* PbS (space group Pnma): r2SCAN+rVV10 vibrational entropy S_vib at T = 50 K 18.2 J/(mol K), vibrational entropy S_vib at T = 100 K 39.4 J/(mol K), vibrational entropy S_vib at T = 200 K 68.4 J/(mol K), vibrational entropy S_vib at T = 298 K 87.2 J/(mol K), vibrational entropy S_vib at T = 600 K 121.4 J/(mol K), vibrational entropy S_vib at T = 1000 K 146.8 J/(mol K) [experiment: PbS (Fm-3m): standard entropy = 91.2 J/(mol K) (298.15 K, evaluated compilation)]
* Mn2VGa (space group Fm-3m): r²SCAN vibrational entropy S_vib at T = 50 K 7.6 J/(mol K), vibrational entropy S_vib at T = 100 K 33.2 J/(mol K), vibrational entropy S_vib at T = 200 K 84.0 J/(mol K), vibrational entropy S_vib at T = 298 K 119.6 J/(mol K), vibrational entropy S_vib at T = 600 K 186.8 J/(mol K), vibrational entropy S_vib at T = 1000 K 237.2 J/(mol K)
* Y2CaTe4 (space group P2/m): r2SCAN+rVV10 vibrational entropy S_vib at T = 50 K 45.5 J/(mol K), vibrational entropy S_vib at T = 100 K 122.5 J/(mol K), vibrational entropy S_vib at T = 200 K 227.5 J/(mol K), vibrational entropy S_vib at T = 298 K 294.7 J/(mol K), vibrational entropy S_vib at T = 600 K 414.4 J/(mol K), vibrational entropy S_vib at T = 1000 K 503.3 J/(mol K)
* Sr2MgAs2 (space group Cmc21): r2SCAN+rVV10 vibrational entropy S_vib at T = 50 K 21.5 J/(mol K), vibrational entropy S_vib at T = 100 K 67.0 J/(mol K), vibrational entropy S_vib at T = 200 K 137.5 J/(mol K), vibrational entropy S_vib at T = 298 K 183.5 J/(mol K), vibrational entropy S_vib at T = 600 K 268.5 J/(mol K), vibrational entropy S_vib at T = 1000 K 332.0 J/(mol K)
* VOF3 (vanadyl trifluoride) (space group Pc): r2SCAN+rVV10 vibrational entropy S_vib at T = 50 K 10.0 J/(mol K), vibrational entropy S_vib at T = 100 K 31.5 J/(mol K), vibrational entropy S_vib at T = 200 K 74.0 J/(mol K), vibrational entropy S_vib at T = 298 K 108.0 J/(mol K), vibrational entropy S_vib at T = 600 K 181.5 J/(mol K), vibrational entropy S_vib at T = 1000 K 241.5 J/(mol K)
* VTaC2 (space group R-3m): r²SCAN vibrational entropy S_vib at T = 50 K 3.6 J/(mol K), vibrational entropy S_vib at T = 100 K 17.2 J/(mol K), vibrational entropy S_vib at T = 200 K 46.0 J/(mol K), vibrational entropy S_vib at T = 298 K 71.6 J/(mol K), vibrational entropy S_vib at T = 600 K 129.2 J/(mol K), vibrational entropy S_vib at T = 1000 K 177.2 J/(mol K)
* Al10PtBa3O20 (space group C2/m): r²SCAN vibrational entropy S_vib at T = 50 K 37 J/(mol K), vibrational entropy S_vib at T = 100 K 136 J/(mol K), vibrational entropy S_vib at T = 200 K 354 J/(mol K), vibrational entropy S_vib at T = 298 K 558 J/(mol K), vibrational entropy S_vib at T = 600 K 1034 J/(mol K), vibrational entropy S_vib at T = 1000 K 1438 J/(mol K)
* Fe2SnP3O12 (space group R-3c): r2SCAN+U (remark: Force constants that were fitted to randomly displaced supercells do give a clearly imaginary mode, which these waves may have missed) vibrational entropy S_vib at T = 50 K 23 J/(mol K), vibrational entropy S_vib at T = 100 K 86 J/(mol K), vibrational entropy S_vib at T = 200 K 214 J/(mol K), vibrational entropy S_vib at T = 298 K 322 J/(mol K), vibrational entropy S_vib at T = 600 K 567 J/(mol K), vibrational entropy S_vib at T = 1000 K 776 J/(mol K)
* PtLa3O7 (space group Cmcm): r²SCAN vibrational entropy S_vib at T = 50 K 28 J/(mol K), vibrational entropy S_vib at T = 100 K 81 J/(mol K), vibrational entropy S_vib at T = 200 K 185 J/(mol K), vibrational entropy S_vib at T = 298 K 268 J/(mol K), vibrational entropy S_vib at T = 600 K 441 J/(mol K), vibrational entropy S_vib at T = 1000 K 578 J/(mol K)
* GaP (gallium monophosphide): r²SCAN vibrational entropy S_vib at T = 50 K 3.8 J/(mol K), vibrational entropy S_vib at T = 100 K 14.2 J/(mol K), vibrational entropy S_vib at T = 200 K 34.8 J/(mol K), vibrational entropy S_vib at T = 298 K 51.0 J/(mol K), vibrational entropy S_vib at T = 600 K 83.2 J/(mol K), vibrational entropy S_vib at T = 1000 K 108.2 J/(mol K) [experiment: standard entropy = 50.5 J/(mol K) (298.15 K, adiabatic calorimetry)]
* Te2Se (space group R3m): r2SCAN+rVV10 vibrational entropy S_vib at T = 50 K 27.0 J/(mol K), vibrational entropy S_vib at T = 100 K 63.9 J/(mol K), vibrational entropy S_vib at T = 200 K 111.0 J/(mol K), vibrational entropy S_vib at T = 298 K 139.8 J/(mol K), vibrational entropy S_vib at T = 600 K 191.7 J/(mol K), vibrational entropy S_vib at T = 1000 K 229.8 J/(mol K)
* rocksalt holmium monoselenide (HoSe) (space group Fm-3m): r²SCAN vibrational entropy S_vib at T = 50 K 13.8 J/(mol K), vibrational entropy S_vib at T = 100 K 34.6 J/(mol K), vibrational entropy S_vib at T = 200 K 64.2 J/(mol K), vibrational entropy S_vib at T = 298 K 83.0 J/(mol K), vibrational entropy S_vib at T = 600 K 117.2 J/(mol K), vibrational entropy S_vib at T = 1000 K 142.6 J/(mol K)